Calculated properties

* tetragonal BaPdAuSn₂ in P4/nmm, #129: r2SCAN meta-GGA Bader partial charge averaged over Ba sites 1.29 e, Bader partial charge averaged over Pd sites -0.90 e, Bader partial charge averaged over Au sites -0.83 e, Bader partial charge averaged over Sn sites 0.22 e
* cubic ZnAlCr₄S₈ in F-43m, #216: r2SCAN meta-GGA plasma energy 2.30 eV, √⟨v_F²⟩ 3.43 ×10⁵ m/s, bulk resistivity × electron mean free path 32.6 ×10⁻¹⁶ Ω m², transport spin polarisation 57 %
* melt-quenched amorphous Al₀.₇Si₀.₁₄Hf₀.₀₉La₀.₀₇O₁.₂₅₆N₀.₂₃₉: r2SCAN+rVV10 (remark: a learned potential made the glass) density ρ 4.09 g cm⁻³
* RbCuCl3 in Pbcn: r2SCAN+rVV10 DOS effective mass md* of the conduction band 16 m_e, conduction band effective density of states Nc at 300 K 1.6e+21 per cm³, energy difference from the first conduction band to the next with the same spin 0.00 eV, effective hole mass 13 m_e, mdh* 11 m_e, Nv at 300 K 8.6e+20 per cm³
* Sc6GeP2Te3 in C2/m: r2SCAN meta-GGA Vzz(Ge) 0.70 ×10²¹ V/m², EFG asymmetry (Ge) 0.14, size of the Ge NMR quadrupolar coupling CQ 3.31 MHz, maximum germanium nuclear quadrupole resonance (NQR) frequency 0.551 MHz, Vzz(P) -0.18 ×10²¹ V/m², EFG asymmetry (P) 0.22
* tetragonal Ba₃Y₂O₆ in I4/mmm, #139: r2SCAN shifted to the HSE06 gap absorption threshold for vertical transitions at α = 1 μm⁻¹ 4.66 eV, calculated onset–gap separation (E_onset − E_gap) 0.67 eV, absorption threshold for vertical transitions at α = 10 μm⁻¹ 5.41 eV, direct contribution to the absorption coefficient at 589 nm 0.00 per μm, ideal solar cell efficiency η (thickness L = 0.5 μm, direct absorption) 0.0 %
* orthorhombic Sc₂Mo₃O₁₂, interstitial lithium atom: the study of a defect (r2SCAN, against HSE06's band edges, with one trapped carrier's self-interaction removed) defect formation energy E_f (EF at midgap, most favorable chemical potentials) -0.68 eV, energy to form the interstitial from its elemental reservoir at a mid-gap Fermi level -3.31 eV
* triclinic Ag₂PdSnF₈ in P-1, #2, (100) surface, Ag termination above F: r2SCAN meta-GGA average surface stress (fxx + fyy)/2 (positive in tension) 0.0 N/m
* orthorhombic Ti₂Zn in Cmcm, #63: r2SCAN meta-GGA plasma energy 2.08 eV, √⟨v_F²⟩ 1.96 ×10⁵ m/s, bulk resistivity × electron mean free path 25.0 ×10⁻¹⁶ Ω m², ωp,min 1.45 eV, largest principal value of ωp 2.42 eV, best-axis ρλ 17.2 ×10⁻¹⁶ Ω m²
* trigonal AgInGa₂Cl₈ in P-3, #147: HSE06 hybrid DFT calculated direct band gap 4.81 eV, calculated band-gap energy (incl. SOC) 4.71 eV
* Ti2Zr2N3 in C2/m: DFT (PBEsol) electronic DOS in a window of about ±0.2 eV centered on the Fermi energy 0.368 states/eV per atom, polycrystalline shear modulus in the Voigt-Reuss-Hill approximation 118.5 GPa, VRH Young's modulus 301.5 GPa, Poisson's ratio (Voigt–Reuss–Hill average) 0.272, isotropic aggregate VP 7.715 km/s, transverse wave speed cT in a polycrystalline solid 4.315 km/s
* orthorhombic V₃Ru₅ in Cmmm, #65: r2SCAN meta-GGA plasma energy 4.29 eV, √⟨v_F²⟩ 3.88 ×10⁵ m/s, bulk resistivity × electron mean free path 11.3 ×10⁻¹⁶ Ω m², ωp,min 3.69 eV, largest principal value of ωp 5.08 eV, best-axis ρλ 7.94 ×10⁻¹⁶ Ω m²
* Na2MgPuCl8 in P2/m: r2SCAN+rVV10 conduction-band effective mass 10.00 m_e
* monoclinic La₈Ga₂Ge in C2/m, #12: r2SCAN meta-GGA C_abs/V of a small sphere in water (400–700 nm) 15 μm²/μm³, C_abs/V of a small sphere in water (700–1350 nm) 4.2 μm²/μm³
* trigonal Pt₂Al₃ in P-3m1, #164: vdW-DF3-opt2 formation energy -1.0 eV/atom; vs observed: formation enthalpy = -475 kJ/mol (quoted from the de Boer and Pretorius compilations)
* tetragonal Sr₂CaAl in P4/mmm, #123: r2SCAN+SOC electronic DOS in a window of about ±0.2 eV centered on the Fermi energy 0.737 states/eV per atom, average Fermi velocity 3.929 10⁵ m/s